Computed values

Formula, Space group, Case, Functional, Remark, Calculated band gap [eV], measured
Mg2Sc3ZrON5, #6, -, DFT (r2SCAN), -, 1.35, -
MnRuPdAl, #216, lattice parameters set to MnRuNiAl values, PBEsol+DMFT, -, 0.00, -
InVO4, I41/a, -, B1WC, -, 3.03, -
NbPt6Sn, #123, -, hybrid DFT (HSE06), -, 0.00, -
CuMn5Se8, F-43m, -, hybrid DFT (HSE06), -, 0.00, -
Sr3InN3, #176, -, DFT (r2SCAN), -, 0.65, -
antifluorite K2Se, Fm-3m, on the r2SCAN+rVV10 structure, hybrid DFT (HSE06), -, 3.05, -
AcScTeO6, P312, -, DFT (r2SCAN), -, 3.66, -
BaIr2Sn2, #14, -, DFT (r2SCAN), -, 0.00, -
cristobalite-type BAsO4, -, +1.2% isotropic strain within the (110) plane, GW (G0W0@r2SCAN), -, 7.97, -
(110) MgScCuZn surface, #216, 9.0-Å-thick slab, hybrid DFT (HSE06), -, 0.00, -
CuAu3In5Sn3, Cm, -, DFT (PBEsol), -, 0.00, -
NaPdF3, #11, -, hybrid DFT (HSE06), -, 2.83, -
Cs2Tm2HfS6, #12, -, hybrid DFT (HSE06), 4f levels left out, 2.90, -
(001) Sc3GeS2 surface, #71, 16.7-Å-thick slab, hybrid DFT (HSE06), -, 0.00, -
Ba2Ag(BO3)2, #12, -, hybrid DFT (HSE06), -, 1.97, -
Y3As2Se, #71, -, DFT (r2SCAN), -, 0.00, -
NiIBr4, #15, -, hybrid DFT (HSE06), -, 0.00, -
BaPtAg2, #160, -, DFT (r2SCAN), -, 0.00, -
ZrTaSeTe3, P3m1, -, HISS+SOC, -, 0.00, -
(100) LaRuGe surface, #129, 4.3-Å-thick slab, hybrid DFT (HSE06), -, 0.00, -
LaH2I, P-3m1, +5.4% shear strain between [11-20] and [0001], rVV10, -, 2.17, -
LaOBr, #129, -, hybrid DFT (HSE06), doubtful: it relaxed to a cell whose proportions differ from the given one's by over 8%, 5.52, "band gap = 5.35 eV (powder, diffuse reflectance)"
ordered Sn0.75Si0.25O2, #65, -, r2SCANh, -, 2.98, -
MnGe7O16, #65, -, hybrid DFT (HSE06), -, 3.21, -
CClN, #59, -, GW (G0W0@r2SCAN), -, 9.81, -
ordered In0.25Ga0.75Te0.5S0.5, #156, at a pressure of 6 GPa, HSE06+D3(BJ), -, 0.27, -
Hf2AuC, #160, -, hybrid DFT (HSE06), -, 0.00, -
Ca2SnSe4, #65, -, hybrid DFT (HSE06), -, 1.19, -
AgSb2, #164, lattice parameters set to CdSb2 values, DFT (r2SCAN), -, 0.00, -
KNaFeCl4, #4, -, hybrid DFT (HSE06), -, 3.76, -
In7Sn, Fm-3m, -, DFT (r2SCAN), -, 0.00, -